Computed values

At the DFT (r2SCAN) level, Hf2CoRh (P4/mmm) shows a crystallographic density Dx of 13.32 g/cm3, a mean nearest-neighbor separation of 2.738 Å, a lattice parameter a of 3.149 Å, a cell parameter along the c axis of 6.523 Å and a mean bond length between the Co site and its 8 nearest neighbours of 2.715 Å. At the DFT (r2SCAN) level, La2Pd2In (Immm) shows a La-5d N(EF) per eV per La atom of 0.77, a La-4f N(EF) per eV per La atom of 0.12, a Pd-4d N(EF) per eV per Pd atom of 0.21, an In-5s N(EF) per eV per In atom of 0.028 and an In-5p N(EF) per eV per In atom of 0.92. As measured, RbTi2(PO4)3 (R-3c) has a bulk modulus of 104 GPa (R-3c, single crystal, high-pressure single-crystal XRD). According to DFT (r2SCAN), RbTi2(PO4)3 (R-3c) has a K0 of 127 GPa. At the r2SCAN+D4 level, V(NH3)O2F (Pc) shows a crystallographic density Dx of 2.82 g/cm3. At the r2SCAN+rVV10 level, Bi3TeS2 (P-3m1) shows a Bi-6s N(EF) per eV per Bi atom of 0.002, a Bi-6p N(EF) per eV per Bi atom of 0.062, a Te-5s N(EF) per eV per Te atom of 0.002, a Te-5p N(EF) per eV per Te atom of 0.024 and a S-3p N(EF) per eV per S atom of 0.004. According to DFT (r2SCAN), Al–Y–Hf–O glass (19.6 at.% Al, 15.3 at.% Y, 4.3 at.% Hf and 60.9 at.% O) (remark: a learned potential made the glass) has a static relative permittivity εr of 14.421. At the r2SCAN+rVV10 level, TiSi2 (021) [Cmcm] on top of SiGe (110) [F-43m] shows a shortest film–substrate distance of 2.30 Å and an interface dipole of 0.246 eV. At the DFT (r2SCAN) level, La4Pt3Cu (Pm) shows an imaginary part of the interband dielectric function at 0.5 eV of 63, an imaginary part of the interband dielectric function at 0.75 eV of 49, an imaginary part of the interband dielectric function at 1 eV of 34, an imaginary part of the interband dielectric function at 1.25 eV of 26, an imaginary part of the interband dielectric function at 1.5 eV of 18 and an imaginary part of the interband dielectric function at 2 eV of 13. At the an optimally tuned hybrid with spin-orbit coupling level, L-antimony(III) oxyfluoride shows a calculated band-gap energy of 5.50 eV. At the hybrid DFT (HSE06) level, Mo6Co7 (R-3m) shows a total magnetic moment per atom of 1.12 μB per atom. At the hybrid DFT (HSE06) level, NiAs-type TiSe (P63/mmc) shows a calculated band-gap energy of 0.00 eV. At the r2SCAN+U level, K4Cu3F10 (I4/mmm) shows an average Bader charge of K of 0.89 e, an average Bader charge of Cu of 1.45 e and an average Bader charge of F of -0.79 e. According to r2SCAN+rVV10, C4H3BrO4 (P-1) has a valence-band hole effective mass at an angle of 9° to a of 3.5 m_e and a hole effective mass at 16° from the normal to the ac plane of 30 m_e. At the DFT (r2SCAN) level, Ba4IrO6 (R-3c) shows a specific heat capacity at 300 K of 0.291 J/g·K. According to hybrid DFT (HSE06), MgSnCl6 (R-3) has a ΔEf of -1.30 eV atom⁻¹. At the DFT (r2SCAN) level, a (001) slab of Ba2P2TeO9 (P-1) (Te-terminated, with O beneath) shows an outward relaxation of surface Te atoms relative to the slab center of -0.29 Å. According to DFT (r2SCAN), La2PdZn3Ga4 (P-4m2) has an imaginary part of the interband dielectric function at 3 eV of 11 and an imaginary part of the interband dielectric function at 5 eV of 8.7. According to HSE06+SOC, electrons as charge carriers in bridgmanite (magnesium metasilicate) has a (S²σ/τ)_max at T = 300 K of 2.7 ×10¹⁰ W/(m K² s), a (S²σ/τ)_max at T = 600 K of 7.5 ×10¹⁰ W/(m K² s) and a (S²σ/τ)_max at T = 900 K of 13 ×10¹⁰ W/(m K² s). Experimentally, Mg2P2O7 (C2/m) has a volume of 10.69 Å³/atom (diffraction). At the DFT (r2SCAN) level, β-Mg2P2O7 (C2/m) shows a volume of 10.7 Å³/atom. At the DFT (r2SCAN) level, MgPaUO6 (P-31c) shows an energy separation to the next valence band of the same spin of 0.00 eV and a depth of the opposite-spin valence-band top below the VBM of 1.53 eV. According to HSE06+SOC, YZnGe (P6_3/mmc) has a ratio of electrical conductivity to relaxation time at 300 K without doping of 160 ×10¹⁸ per Ω m s, a ratio of electrical conductivity to relaxation time at 600 K without doping of 160 ×10¹⁸ per Ω m s and a ratio of electrical conductivity to relaxation time at 900 K without doping of 160 ×10¹⁸ per Ω m s. At the r2SCAN+U level, NiHf2O6 (P21212) shows a crystallographic density Dx of 8.45 g/cm3 and a formation energy with respect to competing phases of 142 meV atom⁻¹. According to r2SCAN+rVV10, a Ta (110) coating on A-type sesquioxide-structured La2O3 (0001) (remark: this method failed a lab check: a work of adhesion's change between two substrates) has an interfacial work of separation of 1.65 J m⁻², a work of adhesion (capped at twice the metal surface energy) of 1.65 J m⁻² and a contact angle θ of 115 degrees. At the r2SCAN+rVV10 level, Fr3CuCl5 (I4/mcm) shows a Cu-projected spin moment magnitude from a calculation with spin-orbit coupling of 0.59 μ_B and a net spin magnetisation including spin-orbit coupling of 1.00 μB per formula unit.